Simulation summary

According to r2SCAN+rVV10, I4/mmm Ba2ZrO4(001) on I4/mmm Ca2ZnN2(001) has an ideal work of separation (W$_{sep}$) of 0.64 J/m2, a minimum interfacial distance of 2.39 Å and a potential step due to the interface dipole of -0.65 eV.

According to r2SCAN, LaAuGa4 (P21/m) has an avg. Bader vol. (La) of 22.3 Å³, an avg. Bader vol. (Au) of 23.9 Å³ and an avg. Bader vol. (Ga) of 18.7 Å³.

According to r2SCAN+rVV10, a tetragonal PaAs$_2$ (001)/tetragonal TiAlN$_2$ (001) [rock salt (100)] junction has an ideal work of separation (W$_{sep}$) of 1.88 J/m2, a minimum interfacial distance of 2.54 Å and a ΔΦ (film relative to the substrate) of 3.05 eV.

According to HSE06, PbIn$_2$S$_4$ (Pnma) has a calculated band gap E$_g$ of 2.1 eV.

According to r2SCAN, Mg$_{32}$MoPt$_{16}$Sn$_{15}$ (P1) has a bulk modulus K of 88 GPa.

According to RPBE, stibnite antimony trisulfide (Pnma) (remark: it relaxed far from the starting structure; from a calculation that gave no moduli) has a c$_{11}$ of 2.2 GPa, a c$_{12}$ of 1.5 GPa, a c$_{13}$ of 1.5 GPa, a c$_{33}$ of 11.8 GPa, a c$_{44}$ of 14.9 GPa and a c$_{66}$ of -0.4 GPa.

At the r2SCAN level, Pt$_8$In$_2$Bi (P4/mmm) shows a cell volume per atom of 17 Å³ per atom.

At the r2SCAN level, ZrRhP (P21/m) shows a real relative permittivity (n² − k²) at 633 nm of 13 and an Im(ε) at 633 nm of 25.

According to r2SCAN, La$_6$RuZn$_5$ (Immm) has a number of electrons in occupied 3d states per Zn atom of 9.9 and a Zn 3d-band center vs. E$_F$ (occupied states) of -7.20 eV.

According to r2SCAN, TaVNi$_6$ (P2$_1$/m) (2/2 superlattice) has a ΔH$_f$ of -0.3 eV atom⁻¹.

According to r2SCAN+rVV10, cesium tetraiodogallate (I$\bar{4}$) has a m$_h$* (ab plane) of 2.6 mₑ and a hole effective mass along the c axis of 3.2 mₑ.

At the HSEsol level, the (11$\bar{2}$0) surface plane of PdNi$_3$GeSi (P3m1) (4.0 Å thin film) shows a density of states within about 0.2 eV of the Fermi energy of 0.657 states/eV per atom.

At the r2SCAN level, PtGeS (Pca2$_1$) (remark: signs depend on the cell's orientation) shows a piezo constant e15 of 0.20 C/m², a piezo constant e24 of 0.02 C/m², a piezo constant e31 of 0.29 C/m², a piezo constant e32 of -0.24 C/m² and a piezo constant e33 of 0.00 C/m².

According to r2SCAN, D019 Co$_3$Pt (remark: metallic, and in good metals electrons carry most of the heat) has a bulk modulus divided by modulus of rigidity of 2.37, a longitudinal wave velocity of 5.28 km s⁻¹, a transverse acoustic velocity of 2.74 km s⁻¹, an average speed of sound of 3.07 km s⁻¹, a Debye temperature T$_D$ of 399 K and a κ$_{min}$ of 1.1 W/m·K.

At the PET-OMat-S (machine-learned potential) level, Ni3Zn2Al (Cmmm) shows a ΔH$_f$ of -0.4 eV atom⁻¹.

At the r2SCAN level, NbAu8 (I4/mmm) shows a number of electrons in occupied 4d states per Nb atom of 4.3, a Nb 4d-band center vs. E$_F$ (occupied states) of -2.82 eV, a number of electrons in occupied 5d states per Au atom of 9.7 and an Au 5d-band center vs. E$_F$ (occupied states) of -4.51 eV.

According to HSE06, Ca$_6$VN$_5$ (P6$_3$/mcm) has a calculated minimum vertical gap between the valence and conduction bands of 2.06 eV and a calculated electronic band gap E$_g$ with SOC included of 2.06 eV.

At the r2SCAN level, Hf$_4$MnIn$_3$ (P4/mmm) shows an interband contribution to ε$_2$ at 0.5 eV of 48, an interband contribution to ε$_2$ at 0.75 eV of 38, an interband contribution to ε$_2$ at 1 eV of 30, an interband contribution to ε$_2$ at 1.25 eV of 27, an interband contribution to ε$_2$ at 1.5 eV of 22 and an interband contribution to ε$_2$ at 2 eV of 16.

According to PBEsol+SOC, L10 iron platinum (P4/mmm) has a density of states within about 0.2 eV of the Fermi energy of 0.677 states/eV per atom, a largest single-site spin moment (m$_{max}$) of 2.833 Bohr magnetons and a maximum on-site orbital magnetic moment (absolute value) of 0.062 Bohr magnetons. In the lab, it shows an ordered moment of 2.8 μB (for Fe, by neutron diffraction, on a bulk sample).

At the r2SCAN level, Y$_2$GaSn$_2$ (C2/m) shows a number of electrons in occupied 5s states per Sn atom of 1.3, a Sn 5s-band center vs. E$_F$ (occupied states) of -7.84 eV, a number of electrons in occupied 5p states per Sn atom of 2.9 and a Sn 5p-band center vs. E$_F$ (occupied states) of -2.81 eV.

According to GLLB-SC, NaCl-type calcium telluride (r2SCAN+rVV10 optimized structure) has a calculated minimum vertical gap between the valence and conduction bands of 4.15 eV.

At the r2SCAN level, Ta2N (P-31m) shows a ρ(300 K) of 30 μΩ cm. Measurements on Ta2N (hexagonal, P63/mmc) find a resistivity of 263 μΩ cm.

According to r2SCAN+rVV10, an antifluorite Ir$_2$P (110)/perovskite GdScO$_3$ (100) junction has a minimum interfacial distance of 2.04 Å and a potential step due to the interface dipole of 1.08 eV.

According to PBE+D3, SrIn$_2$As$_2$ (P6$_3$/mmc) has a unit cell dimension a of 4.241 Å and a lattice parameter c of 18.072 Å. Experimentally, SrIn2As2 (P63/mmc) has a = 4.222, c = 18.11 Å (hexagonal EuIn2P2 type, single crystal, 200 K, single-crystal X-ray diffraction).